Simulation summary

[DFT-PBEsol] LaIrSi3 in I4mm, #107 (remark: without LO-TO splitting): highest zone-center phonon = 385 cm-1
[DFT-HSE06] ZrNbBi in I4/mmm, #139 (remark: without LO-TO splitting): highest zone-center phonon = 224 cm-1
[r2SCAN+rVV10] Au2GeS3 in Cmc21, #36 (remark: without LO-TO splitting): highest zone-center phonon = 417 cm-1
[r2SCAN+rVV10] vacancy-ordered double perovskite Rb2PdBr6 in Fm-3m, #225 (remark: without LO-TO splitting): highest zone-center phonon = 258 cm-1
[DFT (LDA)] InBN2 in P-4m2, #115 (remark: without LO-TO splitting): highest zone-center phonon = 897 cm-1
[DFT-r2SCAN] LiRhTiO4 in Imma (remark: has imaginary modes; without LO-TO splitting): highest zone-center phonon = 613 cm-1
[DFT-r2SCAN] Li2BeCl4 in Pnma, #62 (remark: without LO-TO splitting): highest zone-center phonon = 604 cm-1
[DFT-r2SCAN] CoPS in Pbca, #61 (remark: without LO-TO splitting): highest zone-center phonon = 481 cm-1
[PET-OMat-S (machine-learned potential)] V2NbGa2 in P4/mbm, #127 (remark: without LO-TO splitting): highest zone-center phonon = 330 cm-1
[r2SCAN+rVV10] La3MgAlSe7 in P63 (remark: without LO-TO splitting): highest zone-center phonon = 389 cm-1
[DFT-PBEsol] LaLuAg2Cu2Zn6 in Imm2, #44 (remark: without LO-TO splitting): highest zone-center phonon = 242 cm-1
[DFT-r2SCAN] Mg2CdSc6In3 in C2/m, #12, ε_biax = +1.2% in the (100) plane (remark: without LO-TO splitting): highest zone-center phonon = 286 cm-1
[r2SCAN+U] CaMoF6 in R-3, #148 (remark: without LO-TO splitting): highest zone-center phonon = 628 cm-1
[r2SCAN+rVV10] RbLi(NH2)2 in Pnma, #62 (remark: without LO-TO splitting): highest zone-center phonon = 3446 cm-1
[DFT-PBEsol] Zr2Fe2Al in Immm (remark: without LO-TO splitting): highest zone-center phonon = 351 cm-1
[DFT-r2SCAN] CaB6 in Pm-3m (remark: without LO-TO splitting): highest zone-center phonon = 1282 cm-1 [lab value: highest zone-centre phonon 1279 cm⁻¹ (powder, Raman at ambient pressure)]
[DFT-r2SCAN] Sr2ZrSnO6 in P21/c (remark: without LO-TO splitting): highest zone-center phonon = 777 cm-1
[DFT-PBEsol] ZrNiGeSi in Pmn21, #31 (remark: without LO-TO splitting): highest zone-center phonon = 356 cm-1
[DFT-HSE06] CaLiSn in I4/mmm, #139 (remark: without LO-TO splitting): highest zone-center phonon = 397 cm-1
[DFT-r2SCAN] Ba4Bi2O9 in P-1, #2 (remark: without LO-TO splitting): highest zone-center phonon = 636 cm-1
[SOGGA] MgZrF6 in Fm-3m, #225 (remark: without LO-TO splitting): highest zone-center phonon = 653 cm-1
[DFT-PBEsol] Ti5Pd in P4/mmm, #123 (remark: without LO-TO splitting): highest zone-center phonon = 269 cm-1
[HISS] HfZrMo2Ge2 in I4mm (remark: without LO-TO splitting): highest zone-center phonon = 282 cm-1
[vdW-DF-cx] RbK2TlCl4 in P2/m (remark: without LO-TO splitting): highest zone-center phonon = 147 cm-1